| formula | symmetry | case | theory | result | experimental value |
|---|---|---|---|---|---|
| YScBr6 | C2, #5 | - | r2SCAN+rVV10 | Y 4d orbital occupancy per atom 1.7; Sc 3d orbital occupancy per atom 1.5; Br 4p orbital occupancy per atom 5.4; VBM-referenced center of mass of the occupied Br 4p partial DOS -1.40 eV | - |
| Ta3Sn | Pm-3n | - | PBEsol with the coupling to phonons, with spin-orbit coupling | Sommerfeld constant γ calculated with spin-orbit interaction 54.47 mJ/(mol K²) | - |
| BaAu3GaAl | Cmcm, #63 | - | r2SCAN | ħω_p (intraband, unscreened) 4.10 eV; unscreened plasma energy (minimum over polarisation directions) 3.84 eV; lowest plasmon energy 10.40 eV; LSPR quality factor −ε′/ε″ (λ = 633 nm) 0.42; solar absorptance of an opaque sample 37 %; luminous transmittance T_lum for a 10 nm thin film 30 % | - |
| CuGe4Te5 | I4/mmm, #139 | - | r2SCAN+rVV10 | formation energy per atom 0.01 eV atom⁻¹ | - |
| SrZrWO6 | P-31c, #163 | - | r2SCAN | mn* parallel to the (001) plane 3.3 m0; me* along c 3.4 m0 | - |
| orthorhombic TiSi(210) grown on TiSi2(010) (Cmcm) | - | - | r2SCAN+rVV10 | work of separation 3.17 J/m^2; shortest distance across the interface 2.40 Å; contact potential difference Φ(TiSi) − Φ(TiSi2) 0.53 eV | - |
| boehmite (AlO(OH)) | Cmc2_1, #36 | - | r2SCAN+rVV10 | shear modulus μ 76.8 GPa; E-modulus 189 GPa; Poisson's ratio σ 0.23; theoretical density 3.14 g cm⁻³; bulk modulus under hydrostatic loading 103 GPa; universal anisotropic index 4.0 | AlO(OH) (Pmn21): shear modulus 145.2 GPa (single crystal, Brillouin scattering); AlO(OH) (diaspore, Pnma): density 3.4 g/cm³; AlO(OH) (phase not stated): bulk modulus 134 GPa |
| MnPt5Sb | P4/mmm, #123 | - | r2SCAN + SOC | spin-only saturation magnetization μ₀M_s 0.46 T | - |
| FeRhNi4 | Amm2 | +2% biaxial strain in the (001) plane | PBEsol+DMFT | computed Eg 0.00 eV | - |
| cubic Laves phase UIr2 | - | - | LDA | net magnetization 0.29 μB per atom | - |
| Ba2MgAs2 | Cmc2_1, #36 | at 600 K | r2SCAN+rVV10 | heat-carrier mean free path (median) 19 nm; median heat-carrier speed 2.0 km/s; median τ of heat-carrying phonons 8.6 ps | - |
| C15H13MnNO5 | P-1, #2 | - | r2SCAN+rVV10 | elastic modulus c11 29.7 GPa; elastic modulus c12 10.4 GPa; elastic modulus c13 14.1 GPa; elastic modulus c22 37.4 GPa; elastic modulus c23 26.1 GPa; elastic modulus c33 72.9 GPa | - |